r²SCAN+U gives Ba4CrNb3O12 (space group Im-3m) a shear modulus G of 99.1 GPa, a Young's modulus of 250 GPa, a Poisson's ratio σ of 0.26, a theoretical density of 6.60 g cm⁻³, a modulus of hydrostatic compression of 176 GPa and an A^U of 0.00.
DFT-r2SCAN predicts that BaMgPt2Zn (space group I-4m2) has a shear modulus G of 28.7 GPa, a Young's modulus of 76.7 GPa, a Poisson's ratio σ of 0.34, a theoretical density of 9.47 g cm⁻³, a modulus of hydrostatic compression of 78.3 GPa and an A^U of 0.24.
DFT-r2SCAN predicts that ZnSb4O9 (space group P2/c, no. 13) has a shear modulus G of 43 GPa and a Young's modulus of 111 GPa.
DFT-r2SCAN predicts that SnZn7La2 (space group P-4m2, no. 115) has a shear modulus G of 41.3 GPa, a Young's modulus of 105 GPa, a Poisson's ratio σ of 0.27, a theoretical density of 7.04 g cm⁻³, a modulus of hydrostatic compression of 74.8 GPa and an A^U of 0.41.
DFT-r2SCAN gives NiYBC (space group P4/nmm, no. 129) a shear modulus G of 94.2 GPa, a Young's modulus of 238 GPa, a Poisson's ratio σ of 0.27, a theoretical density of 5.88 g cm⁻³, a modulus of hydrostatic compression of 169 GPa and an A^U of 0.21.
DFT-r2SCAN gives AlRh6V (space group P4/mmm, no. 123) a shear modulus G of 135 GPa, a Young's modulus of 345 GPa, a Poisson's ratio σ of 0.28, a theoretical density of 10.7 g cm⁻³, a modulus of hydrostatic compression of 260 GPa and an A^U of 0.82.
DFT-r2SCAN gives Zn3Ni2Sc3 (space group P-62m, no. 189) a shear modulus G of 32.5 GPa, a Young's modulus of 87.6 GPa, a Poisson's ratio σ of 0.35, a theoretical density of 5.65 g cm⁻³, a modulus of hydrostatic compression of 94.8 GPa and an A^U of 0.15.
r²SCAN+rVV10 predicts that C12H20Cl8N2Ni3O2 (space group P-1, no. 2) has a shear modulus G of 9.1 GPa, a Young's modulus of 23.6 GPa, a Poisson's ratio σ of 0.30, a theoretical density of 2.08 g cm⁻³, a modulus of hydrostatic compression of 18.8 GPa and an A^U of 0.74.
DFT-r2SCAN predicts that BaIr2O6 (space group R3) has a shear modulus G of 45.2 GPa, a Young's modulus of 116 GPa, a Poisson's ratio σ of 0.28, a theoretical density of 7.37 g cm⁻³, a modulus of hydrostatic compression of 89.7 GPa and an A^U of 0.38.
DFT-r2SCAN predicts that SnAgLa2 (space group P21/m, no. 11) has a shear modulus G of 24.6 GPa, a Young's modulus of 63.9 GPa, a Poisson's ratio σ of 0.30, a theoretical density of 6.77 g cm⁻³, a modulus of hydrostatic compression of 52.8 GPa and an A^U of 0.48.
DFT-r2SCAN gives V2CaO6 (space group C2/m, no. 12) a shear modulus G of 29.4 GPa, a Young's modulus of 68.5 GPa, a Poisson's ratio σ of 0.16, a theoretical density of 3.10 g cm⁻³, a modulus of hydrostatic compression of 19.7 GPa and an A^U of 6.1. Measurements on V2CaO6 (C2/m) find a bulk modulus of 49.1 GPa (powder, high-pressure synchrotron X-ray diffraction).
DFT-r2SCAN predicts that Ni4ScY2La (space group Pmm2, no. 25) has a shear modulus G of 24 GPa and a Young's modulus of 64 GPa.
DFT-r2SCAN predicts that BiPd2La5 (space group I4/mcm, no. 140) has a shear modulus G of 11.0 GPa, a Young's modulus of 30.8 GPa, a Poisson's ratio σ of 0.40, a theoretical density of 7.60 g cm⁻³, a modulus of hydrostatic compression of 50.0 GPa and an A^U of 0.48.
DFT-r2SCAN gives Ga2Ni9Cr (space group P4/mmm, no. 123) a shear modulus G of 95.2 GPa, a Young's modulus of 247 GPa, a Poisson's ratio σ of 0.30, a theoretical density of 9.07 g cm⁻³, a modulus of hydrostatic compression of 203 GPa and an A^U of 0.85.
DFT-r2SCAN predicts that LuBiS3 (space group Pnma) has a shear modulus G of 26 GPa and a Young's modulus of 64 GPa.
DFT-r2SCAN gives Th3AsN3 (space group R3m, no. 160) a shear modulus G of 56 GPa and a Young's modulus of 148 GPa.
r²SCAN+U gives cubic FeCsO2 a shear modulus G of 22 GPa and a Young's modulus of 61 GPa.
r²SCAN+U gives Cr3FeMn2O8 (space group R-3m, no. 166) a shear modulus G of 65 GPa and a Young's modulus of 173 GPa.
DFT-r2SCAN gives RuAgF6 (space group P-31c, no. 163) a shear modulus G of 6.6 GPa, a Young's modulus of 17.4 GPa, a Poisson's ratio σ of 0.32, a theoretical density of 4.56 g cm⁻³, a modulus of hydrostatic compression of 16.4 GPa and an A^U of 3.8.
DFT-r2SCAN predicts that CoZnSr2O2Se2 (space group P3m1, no. 156) has a shear modulus G of 31.1 GPa, a Young's modulus of 80.2 GPa, a Poisson's ratio σ of 0.29, a theoretical density of 4.99 g cm⁻³, a modulus of hydrostatic compression of 62.3 GPa and an A^U of 0.06.
DFT-r2SCAN gives Ni2B (space group Fddd, no. 70) a shear modulus G of 107 GPa and a Young's modulus of 285 GPa.
DFT-r2SCAN gives Zr2CuN3 (space group R-3m, no. 166) a shear modulus G of 57 GPa and a Young's modulus of 155 GPa.
r²SCAN+rVV10 predicts that ZnErAsO (space group P4/nmm, no. 129) has a shear modulus G of 44 GPa and a Young's modulus of 114 GPa.
r²SCAN+rVV10 predicts that C3H8N10O4 (space group P-1, no. 2) has a shear modulus G of 7.3 GPa, a Young's modulus of 19.1 GPa, a Poisson's ratio σ of 0.31, a theoretical density of 1.81 g cm⁻³, a modulus of hydrostatic compression of 13.3 GPa and an A^U of 4.8.